When RbK4AgSb2 (R-3m) is calculated with PBEsol, the calculated energy gap is 0.82 eV.

We ran HSE06 on C6H4BrNO (P21/c) and found that its calculated energy gap is 4.08 eV.

We ran r2SCAN on La(SeO3)F (P21/c) and found that its calculated energy gap is 4.79 eV.

We ran TASK on kesterite-type Ag2ZnGeS4 and found that its calculated energy gap is 2.20 eV. As measured, Ag2ZnGeS4 (tetragonal, I-42m) has a band gap of 2.5 eV.

When Ga2AlBAs4 (P3m1) is calculated with HSE06, the calculated energy gap is 0.58 eV.

When selenium (Cmme) is calculated with HSE06+D3(BJ), the calculated energy gap is 0.93 eV. Measurements on Se (gray, helical chains, P3121) find a band gap of 1.84 eV.

When ZnPd5Al4 (P4/mmm) is calculated with r2SCAN+rVV10, the calculated energy gap is 0.00 eV.

We ran HSE06 on CsNaBi2Ti4O12 (Amm2) (-1% biaxial strain in the (001) plane) and found that its calculated energy gap is 4.16 eV.

We ran HSE06 on a random solid solution of Ca0.25Y0.75TiO3 (Pnma) and found that its calculated energy gap is 1.43 eV.

We ran HSE06 on Cs6TaVTe8 (Pmn21) and found that its calculated energy gap is 1.92 eV.

We ran DD-r2SCANH on K3RbGe2As4 (Cm) and found that its calculated energy gap is 1.99 eV.

We ran r2SCAN+D3(BJ) on nitrogen (Cmcm) and found that its calculated energy gap is 7.53 eV. As measured, N2 (Pa-3) has an optical gap of 8.5 eV (film, 6 K, VUV absorption).

We ran HSE06 on Cs2KUCl6 (Fm-3m) and found that its calculated energy gap is 2.65 eV.

We ran ωB97X on Ge5SSe2Te2 (R3m) (+2% biaxial strain in the (0001) plane) (remark: doubtful: the k-mesh, or the interpolation on it, may be too coarse) and found that its calculated energy gap is 5.86 eV.

When LiVC2O6 (R-3) is calculated with HSE06, the calculated energy gap is 3.12 eV.

We ran r2SCAN on Ni2Cu (P-3m1) and found that its calculated energy gap is 0.00 eV.

When CaMg2Te3 (Immm) is calculated with N12-SX, the calculated energy gap is 1.62 eV.

When KSrBiI6 (P312) (on the lattice of KCaBiI6) is calculated with HSE06, the calculated energy gap is 3.68 eV.

We ran HSE06 on MgBr2·2H2O (C2/m) and found that its calculated energy gap is 5.81 eV.

We ran PBEsol on Mg3Ga2O6 (R3m) (-0.8% biaxial strain in the (0001) plane) and found that its calculated energy gap is 2.63 eV.

We ran HSE06 on Li2AgRhBr6 (R3) and found that its calculated energy gap is 2.47 eV.

When Ir2Ni (P-3m1) (+1.5% biaxial strain in the (11-20) plane) is calculated with HSE12s, the calculated energy gap is 0.00 eV.

When InAl3AsBi3 (Amm2) is calculated with HISS, the calculated energy gap is 0.46 eV.

We ran r2SCAN on K5SiO4(OH) (C2/m) and found that its calculated energy gap is 3.80 eV.

We ran SCAN on SrMgAl4 (P6/mmm) and found that its calculated energy gap is 0.00 eV.

When K2LiCuCl6 (P21/c) is calculated with HSE06, the calculated energy gap is 1.48 eV.

We ran HSE06 on Li2LaAlH8 (P-1) and found that its calculated energy gap is 2.64 eV.

We ran HSE06 on PbGe3C2 (P3m1) and found that its calculated energy gap is 0.00 eV.

We ran rev-vdW-DF2 on ScAgF4 (P4/mmm) and found that its calculated energy gap is 2.44 eV.

When a random alloy of W0.641Sn0.359S2 (R3m) is calculated with HSE06 (remark: The semilocal gap was 0.05 eV narrower at other k-points than at the end members' valleys, so the gap is too wide by about that), the calculated energy gap is 0.18 eV.

When CsNpTiTe5 (Pmma) is calculated with HSE06, the calculated energy gap is 0.00 eV.

When PdPtS2 (R-3) is calculated with HSE06, the calculated energy gap is 1.21 eV.